We ran DFT-PBEsol on Al3V (Pm-3m, cubic) (at a pressure of 12 GPa) and found that its volume per atom is 13 Å^3/atom. When cubic La2O3 (Ia-3, cubic) is calculated with r²SCAN+U, the volume per atom is 18 Å^3/atom. When it is measured, the volume is 18.62 Å³/atom (diffraction).